First-principles data

* Ta4Mn11O21 (P-3c1): r2SCAN+U m*_DOS (electrons) 1.0 mₑ, conduction-band effective DOS at 300 K 2.6e+19 per cm³, energy separation to the next conduction band of the same spin 0.03 eV, mh 5.0 mₑ, DOS effective mass m*_DOS (holes) 5.1 mₑ, hole effective density of states (Nv) at 300 K 2.9e+20 per cm³
* FeNa6S4 (P6_3mc): r²SCAN m*_DOS (electrons) 8.9 mₑ, conduction-band effective DOS at 300 K 6.6e+20 per cm³, energy separation to the next conduction band of the same spin 0.01 eV, energy distance to the bottom of the conduction band of opposite spin 0.00 eV, mh 13 mₑ, DOS effective mass m*_DOS (holes) 9.2 mₑ
* CdTl2RbCl5 (Immm): r2SCAN+rVV10 m*_DOS (electrons) 0.40 mₑ, conduction-band effective DOS at 300 K 6.3e+18 per cm³, energy separation to the next conduction band 0.74 eV, mh 0.83 mₑ, DOS effective mass m*_DOS (holes) 2.2 mₑ, hole effective density of states (Nv) at 300 K 8.3e+19 per cm³
* NaClF6 (C2/m): r²SCAN m*_DOS (electrons) 6.0 mₑ, conduction-band effective DOS at 300 K 3.7e+20 per cm³, energy separation to the next conduction band 0.04 eV, mh 15 mₑ, DOS effective mass m*_DOS (holes) 21 mₑ, hole effective density of states (Nv) at 300 K 2.4e+21 per cm³
* AcBiNa2F8 (Pmmm): r²SCAN m*_DOS (electrons) 1.1 mₑ, conduction-band effective DOS at 300 K 2.8e+19 per cm³, energy separation to the next conduction band 0.91 eV, mh 3.1 mₑ, DOS effective mass m*_DOS (holes) 4.5 mₑ, hole effective density of states (Nv) at 300 K 2.4e+20 per cm³
* C10H10O6 (P-1): r2SCAN+rVV10 m*_DOS (electrons) 4.1 mₑ, conduction-band effective DOS at 300 K 2.1e+20 per cm³, energy separation to the next conduction band 0.28 eV, mh 12 mₑ, DOS effective mass m*_DOS (holes) 11 mₑ, hole effective density of states (Nv) at 300 K 9.1e+20 per cm³
* Np3CeRb4S8 (R-3m): r2SCAN+rVV10 m*_DOS (electrons) 0.59 mₑ, conduction-band effective DOS at 300 K 1.1e+19 per cm³, energy separation to the next conduction band of the same spin 0.00 eV, energy distance to the bottom of the conduction band of opposite spin 0.42 eV, DOS effective mass m*_DOS (holes) 16 mₑ, hole effective density of states (Nv) at 300 K 1.6e+21 per cm³
* Cd2CuRb3F9 (C2/m): r²SCAN m*_DOS (electrons) 7.1 mₑ, conduction-band effective DOS at 300 K 4.7e+20 per cm³, energy separation to the next conduction band of the same spin 1.72 eV, mh 3.4 mₑ, DOS effective mass m*_DOS (holes) 4.8 mₑ, hole effective density of states (Nv) at 300 K 2.6e+20 per cm³
* KMgFeP2O8 (P2_1/c): r2SCAN+U m*_DOS (electrons) 33 mₑ, conduction-band effective DOS at 300 K 4.7e+21 per cm³, energy separation to the next conduction band of the same spin 0.00 eV, mh 15 mₑ, DOS effective mass m*_DOS (holes) 14 mₑ, hole effective density of states (Nv) at 300 K 1.4e+21 per cm³
* CsLiSeO3·2H2O (Cm): r²SCAN m*_DOS (electrons) 1.8 mₑ, conduction-band effective DOS at 300 K 6e+19 per cm³, energy separation to the next conduction band 0.43 eV, mh 5.0 mₑ, DOS effective mass m*_DOS (holes) 8.0 mₑ, hole effective density of states (Nv) at 300 K 5.7e+20 per cm³
* langbeinite-type Mo3Ni2Cs2O12: r2SCAN+U m*_DOS (electrons) 14 mₑ, conduction-band effective DOS at 300 K 1.3e+21 per cm³, energy separation to the next conduction band of the same spin 0.00 eV, mh 48 mₑ, DOS effective mass m*_DOS (holes) 12 mₑ, hole effective density of states (Nv) at 300 K 1.1e+21 per cm³
* ordered Cs1.5K0.5Po (P-4m2): r2SCAN+rVV10 m*_DOS (electrons) 0.30 mₑ, conduction-band effective DOS at 300 K 4.1e+18 per cm³, energy separation to the next conduction band 0.82 eV, mh 2.7 mₑ, DOS effective mass m*_DOS (holes) 2.6 mₑ, hole effective density of states (Nv) at 300 K 1e+20 per cm³
* MgFeAlCr3O8 (P1): r2SCAN+U m*_DOS (electrons) 2.0 mₑ, conduction-band effective DOS at 300 K 7e+19 per cm³, energy separation to the next conduction band of the same spin 0.08 eV, mh 30 mₑ, DOS effective mass m*_DOS (holes) 16 mₑ, hole effective density of states (Nv) at 300 K 1.6e+21 per cm³
* Sr6YRh(BO3)6 (R-3): r²SCAN m*_DOS (electrons) 11 mₑ, conduction-band effective DOS at 300 K 9.7e+20 per cm³, energy separation to the next conduction band 0.00 eV, mh 20 mₑ, DOS effective mass m*_DOS (holes) 19 mₑ, hole effective density of states (Nv) at 300 K 2.1e+21 per cm³
* ZnMnO3 (C2/m): r2SCAN+U m*_DOS (electrons) 7.3 mₑ, conduction-band effective DOS at 300 K 4.9e+20 per cm³, energy separation to the next conduction band of the same spin 0.00 eV, mh 2.2 mₑ, DOS effective mass m*_DOS (holes) 2.3 mₑ, hole effective density of states (Nv) at 300 K 8.9e+19 per cm³
* PdFr2F4 (P4/mmm): r²SCAN m*_DOS (electrons) 4.8 mₑ, conduction-band effective DOS at 300 K 2.6e+20 per cm³, energy separation to the next conduction band 2.96 eV, mh 3.1 mₑ, DOS effective mass m*_DOS (holes) 10 mₑ, hole effective density of states (Nv) at 300 K 8.4e+20 per cm³
* Tl2Ge2Se5 (C2/c): r2SCAN+rVV10 m*_DOS (electrons) 2.6 mₑ, conduction-band effective DOS at 300 K 1e+20 per cm³, energy separation to the next conduction band 0.05 eV, mh 1.3 mₑ, DOS effective mass m*_DOS (holes) 1.9 mₑ, hole effective density of states (Nv) at 300 K 6.6e+19 per cm³
* Ag2CdGaF8 (P2/m): r²SCAN m*_DOS (electrons) 6.2 mₑ, conduction-band effective DOS at 300 K 3.8e+20 per cm³, energy separation to the next conduction band of the same spin 2.71 eV, energy distance to the bottom of the conduction band of opposite spin 2.09 eV, mh 7.7 mₑ, DOS effective mass m*_DOS (holes) 7.6 mₑ
* Ta2TiZnBa4O12 (P4/mmm): r²SCAN m*_DOS (electrons) 1.7 mₑ, conduction-band effective DOS at 300 K 5.4e+19 per cm³, energy separation to the next conduction band 0.72 eV, mh 0.84 mₑ, DOS effective mass m*_DOS (holes) 3.0 mₑ, hole effective density of states (Nv) at 300 K 1.3e+20 per cm³
* AgCaSb (F-43m): r2SCAN+rVV10 m*_DOS (electrons) 1.5 mₑ, conduction-band effective DOS at 300 K 4.5e+19 per cm³, energy separation to the next conduction band 1.56 eV, mh 0.19 mₑ, DOS effective mass m*_DOS (holes) 0.45 mₑ, hole effective density of states (Nv) at 300 K 7.7e+18 per cm³; vs measured: AgCaSb (Pnma): hole mass = 0.5 m_e (polycrystal, 323 K, Seebeck and Hall data)
* TaN (I4_1md): r²SCAN m*_DOS (electrons) 1.7 mₑ, conduction-band effective DOS at 300 K 5.7e+19 per cm³, energy separation to the next conduction band 0.72 eV, mh 0.21 mₑ, DOS effective mass m*_DOS (holes) 0.53 mₑ, hole effective density of states (Nv) at 300 K 9.8e+18 per cm³
* MoMg3N4 (Pmn2_1): r²SCAN m*_DOS (electrons) 8.7 mₑ, conduction-band effective DOS at 300 K 6.4e+20 per cm³, energy separation to the next conduction band 0.00 eV, mh 2.3 mₑ, DOS effective mass m*_DOS (holes) 4.3 mₑ, hole effective density of states (Nv) at 300 K 2.2e+20 per cm³
* alpha-GaO(OH) (Pnma): r²SCAN m*_DOS (electrons) 0.31 mₑ, conduction-band effective DOS at 300 K 4.4e+18 per cm³, energy separation to the next conduction band 2.20 eV, mh 4.4 mₑ, DOS effective mass m*_DOS (holes) 9.2 mₑ, hole effective density of states (Nv) at 300 K 7e+20 per cm³
* Zr5CaBa4O15 (Cmmm): r²SCAN m*_DOS (electrons) 1.4 mₑ, conduction-band effective DOS at 300 K 4.3e+19 per cm³, energy separation to the next conduction band 0.00 eV, mh 2.6 mₑ, DOS effective mass m*_DOS (holes) 4.4 mₑ, hole effective density of states (Nv) at 300 K 2.3e+20 per cm³